{"compound": "Pt2RhIn", "space_group": "P4/mmm", "method": "r²SCAN", "volume [Å^3/atom]": 15.8}
{"compound": "Li3NdTm2Se6", "space_group": "C2/m", "method": "r²SCAN", "volume [Å^3/atom]": 23.3}
{"compound": "PrCoGa", "space_group": "Pnma", "measured": "volume = 19.17 Å³/atom (diffraction)", "method": "r²SCAN", "volume [Å^3/atom]": 19.8}
{"compound": "ordered Hg0.5Cd0.5Te0.5Se0.5", "space_group": "R3m", "method": "HSE06+D3", "volume [Å^3/atom]": 30.7}
{"compound": "PtPdPb4", "space_group": "P4/mmm", "method": "GGA-PBEsol", "volume [Å^3/atom]": 24.9}
{"compound": "ZnTe", "space_group": "P4/nmm", "measured": "ZnTe (F-43m): volume = 28.08 Å³/atom (diffraction)", "method": "r2SCAN+rVV10+SOC", "volume [Å^3/atom]": 27.6}
{"compound": "In3BN2P2", "space_group": "P3m1", "system": "-1.2% biaxial strain in the (0001) plane", "method": "r²SCAN", "volume [Å^3/atom]": 16.8}
{"compound": "In11Sn", "space_group": "P6/mmm", "method": "r²SCAN", "volume [Å^3/atom]": 26.6}
{"compound": "Sr4Ir", "space_group": "I41/amd", "method": "r²SCAN", "volume [Å^3/atom]": 41.2}
{"compound": "NiSiO3", "space_group": "C2/c", "method": "r2SCAN+U", "volume [Å^3/atom]": 10.7}
{"compound": "ordered Ba0.5Sr0.5H2", "space_group": "P4/mmm", "method": "r²SCAN", "volume [Å^3/atom]": 18.9}
{"compound": "Sc2NiAg", "space_group": "P4/mmm", "method": "BEEF-vdW", "volume [Å^3/atom]": 18.3}
{"compound": "CsBe2AcF8", "space_group": "R-3", "method": "r²SCAN", "volume [Å^3/atom]": 16.7}
{"compound": "MnP4", "space_group": "Cc", "measured": "MnP4 (P-1): volume = 14.60 Å³/atom (diffraction)", "method": "r²SCAN", "volume [Å^3/atom]": 14.5}
{"compound": "Y2PdZn16", "space_group": "R3m", "method": "r²SCAN", "volume [Å^3/atom]": 15.5}
{"compound": "HfNbTaTiC4", "space_group": "P-1", "method": "r²SCAN", "volume [Å^3/atom]": 11.2}
{"compound": "LiSc2Mg5", "space_group": "I4/mmm", "method": "r²SCAN", "volume [Å^3/atom]": 22.5}
{"compound": "Na3GaCr2O6", "space_group": "C2/m", "method": "r2SCAN+U", "volume [Å^3/atom]": 10.2}
{"compound": "HgGa2Br8", "space_group": "C2/c", "method": "r2SCAN+rVV10", "volume [Å^3/atom]": 31.2}
{"compound": "Na3SeF", "space_group": "Pm-3m", "method": "r²SCAN", "volume [Å^3/atom]": 18.0}
{"compound": "LuAlO3", "space_group": "R-3c", "method": "r²SCAN", "volume [Å^3/atom]": 9.9}
{"compound": "Ca6Bi2ON", "space_group": "Fm-3m", "method": "r²SCAN", "volume [Å^3/atom]": 23.0}
{"compound": "Ra2LuRuO6", "space_group": "Fm-3m", "method": "r²SCAN", "volume [Å^3/atom]": 14.7}
{"compound": "PdSi6As2", "space_group": "R-3m", "method": "r²SCAN", "volume [Å^3/atom]": 20.2}